First-principles data

SrMg4Au5 (P4/mmm) | r²SCAN | Fermi-level DOS including spin-orbit effects: 0.36 per eV per atom
rhombohedral Hg₄ZnSeTe₄ (R3m), -0.5% [0001] uniaxial strain | r²SCAN | E_strained − E_unstrained: 0.151 meV atom⁻¹ | uniaxial normal stress (compression negative): -0.282 GPa
BaO (P63/mmc), at 300 K | r²SCAN+rVV10 | κ_L along a: 5.9 W m⁻¹ K⁻¹ | lattice contribution to the b-axis thermal conductivity: 5.9 W m⁻¹ K⁻¹ | lattice thermal conductivity along [001]: 9.2 W m⁻¹ K⁻¹; vs observed: BaO (Fm-3m): thermal conductivity = 3 W/(m K) (ceramic, 298 K), thermal conductivity = 3 W/(m K) (300 K, experimental value quoted from Landolt-Börnstein)
wurtzite ZnO, -2.25% (10-10) biaxial strain | GGA-PBEsol (remark: without LO-TO splitting) | maximum zone-center phonon frequency (no LO-TO splitting): 537 cm⁻¹; vs observed: ZnO (P63mc): highest zone-centre phonon = 552 cm⁻¹ (the silent B1 mode, at 10 K, by inelastic neutron scattering, on a single crystal)
tetragonal Au₅Cu₄ (I4/mmm) | EAM (force field) | C44: 56.83 GPa | Poisson's ratio from the Hill-averaged bulk and shear moduli: 0.388 | longitudinal sound velocity v_l (polycrystalline): 3.493 km s⁻¹ | transverse sound velocity v_t of the polycrystalline aggregate: 1.496 km s⁻¹ | θ_D from the mean sound velocity: 204.9 K
trigonal K₃Fe₂Cl₉ (P-3m1) | r²SCAN+U+rVV10 | average spin moment per Fe atom including induced moments: 5 Bohr magnetons
double perovskite Ba₂MnWO₆ | HSE06 | computed smallest direct gap: 3.28 eV | computed electronic band gap E_g with SOC included: 3.25 eV
monoclinic HfZr₅Ga₃N₃ (Cm) | r²SCAN | volume per atom: 16.0 Å³ per atom
Cs2MoBr2F4 (I4/mmm) | r²SCAN+U+rVV10 | computed smallest direct gap: 2.13 eV
CuAlSnSe4 (I-4) | r²SCAN+rVV10 | rate of change of the top mode's frequency with pressure: 8.1 cm-1/GPa | Grueneisen coefficient of the highest-lying vibrational mode: 0.96 | smallest Gruneisen parameter of phonon modes at 50 cm-1 and above: 0.0 | bulk modulus: 42 GPa
orthorhombic BaZnOSe (Cmcm) | r²SCAN | V_zz at the Se nucleus: -16.6 ×10²¹ V/m² | (V_xx − V_yy)/V_zz at the Se site: 0.72
monoclinic CaY₇Ag₂GeSi₆As₃ (Cm), (10-1) facet | r²SCAN | surface energy per unit area: 1.08 J m⁻²
trigonal NbMo₇C₄ (P3m1) | r²SCAN | volume per atom: 12.7 Å³ per atom
tetragonal InAlP₂ (I-42d) | r²SCAN | maximum longitudinal piezoelectric modulus e: 0.03 C m⁻² | longitudinal d_max: 0.3 pC/N | largest shear piezoelectric modulus d: 0.7 pC/N | magnitude of the hydrostatic piezoelectric coefficient d_h: 0.0 pC/N | max. longitudinal piezo voltage constant g: 3.2 mV m/N | (k_t²)_max: 0.0 %
AgAlSiO4 (I-4) | r²SCAN (remark: signs depend on the cell's orientation) | SHG coefficient d31: -0.41 pm/V | SHG coefficient d14: 0.04 pm/V
tetragonal Ba₄TeSe₃ (I4/mmm) | r²SCAN+rVV10 | formation energy relative to the convex hull: 23 meV atom⁻¹ | cohesive energy: 4.74 eV/atom | density: 5.00 g/cc | ΔE_f with SOC: -2.300 eV/atom
MgCr2O2(PO4)2 (P-1) | r²SCAN+U | magnetisation μ_0M: 0.29 T
orthorhombic ScCoSi₂ (Pnma) | r²SCAN | imaginary part of the interband dielectric function at 0.5 eV: 25 | imaginary part of the interband dielectric function at 0.75 eV: 22 | imaginary part of the interband dielectric function at 1 eV: 21 | imaginary part of the interband dielectric function at 1.25 eV: 16 | imaginary part of the interband dielectric function at 1.5 eV: 20 | imaginary part of the interband dielectric function at 2 eV: 28
CaTi2O4-type FeCr₂O₄ | r²SCAN+U | rigidity modulus: 91.2 GPa | Young's modulus E: 239 GPa | Poisson's ratio ν: 0.31 | density: 5.54 g/cc | bulk modulus under hydrostatic loading: 209 GPa | universal elastic anisotropy (A_U): 0.77; vs observed: FeCr2O4 (chromite, spinel, Fd-3m): shear modulus = 104.9 GPa (single crystal, 298 K), bulk modulus = 203.3 GPa (single crystal, 298 K, adiabatic); FeCr2O4 (spinel, Fd-3m): density = 4.9 g/cm³
tetragonal MoMnAl₂ (P4mm) | r²SCAN | lightness (L*): 80 | CIELAB a*: 0.00 | CIELAB b*: -1 | C*: 1
monoclinic Cu₂ZrTe₃ (C2/m) | r²SCAN with spin–orbit coupling (remark: The undoped crystal's own electrons and holes change the coefficient by 10 μV/K or more up to 10¹⁹ per cm³ at 300 K, up to 10²⁰ at 600 K and up to 10²⁰ at 900 K, and the second set's often at heavier doping and lower temperature too. Those values, of which some even have their sign reversed, hang on the overlap, and on giving electrons and holes the same relaxation time. r2SCAN can close a real gap. HSE06 gives these bands a gap of 0.19 eV) | undoped σ/τ along the least conducting axis at 300 K: 1.5 ×10¹⁸ per Ω m s | undoped σ/τ along the least conducting axis at 600 K: 2.5 ×10¹⁸ per Ω m s | undoped σ/τ along the least conducting axis at 900 K: 3.7 ×10¹⁸ per Ω m s
monoclinic Nb₂Mn₃Ga (C2) | r²SCAN | K_0: 122 GPa
cubic BeZn₃Te₄ (P-43m) | GGA-PBEsol | lowest optical phonon frequency at Γ (imaginary shown as negative): 59.21 cm⁻¹ | average high-frequency dielectric constant: 8.605 | orientationally averaged refractive index in the long-wavelength limit: 2.933 | signed birefringence (n_ε − n_ω): 0.000
amorphous 88.3SiO₂-11.7Li₂O (mol%) | r²SCAN+rVV10 (remark: a learned potential made the glass; this method failed its lab check; its conductivities tend to be low) | Allen-Feldman thermal conductivity at 300 K: 0.956 W m⁻¹ K⁻¹ | thermal diffusivity (300 K): 0.519 mm²/s
tetragonal ScHfCu₄ (P4/mmm) | r²SCAN | magnetisation μ_0M: 0.034 T | spin polarization ratio at the Fermi level: 13 %
orthorhombic Ni₂S (Cmc2₁) | r²SCAN | formation energy from the elements: -0.29 eV/atom
Pd5SnSi (P4/mmm), holes | r²SCAN with spin–orbit coupling (remark: The undoped crystal's own electrons and holes change the coefficient by 10 μV/K or more up to 10²⁰ per cm³ at 300 K, up to 10²¹ at 600 K and up to 10²¹ at 900 K, and the second set's often at heavier doping and lower temperature too. Those values hang on the overlap, and on giving electrons and holes the same relaxation time) | S at carrier concentration 1e+18 cm⁻³ and T = 900 K: 9 uV/K | S at carrier concentration 1e+19 cm⁻³ and T = 900 K: 9 uV/K | S at carrier concentration 1e+20 cm⁻³ and T = 900 K: 10 uV/K | S at carrier concentration 1e+21 cm⁻³ and T = 900 K: 18 uV/K
orthorhombic CsPO₃ (Cmce) | r²SCAN | computed smallest direct gap: 5.95 eV
tetragonal HfRu₂FeC (P4/mmm), neutral iron vacancy (V(Fe)), 30-atom simulation cell | PBEsol+DMFT | maximum dynamically screened moment of a d shell in the paramagnetic state: 1.015 Bohr magnetons | maximum instantaneous local moment of a d shell: 1.945 Bohr magnetons
monoclinic CsPuCl₄ (P2₁/c) | HSE06 | computed smallest direct gap: 3.34 eV
tetragonal SrNi₄Ga₂ (I4/mcm) | r²SCAN | ρ × λ (worst axis): 20.0 ×10⁻¹⁶ Ω m²
hexagonal Ti₂S (P6₃/mmc) | r²SCAN+SOC | volume per atom: 16.1 Å³ per atom; vs observed: Ti2S (Pnnm): volume = 14.72 Å³/atom (diffraction)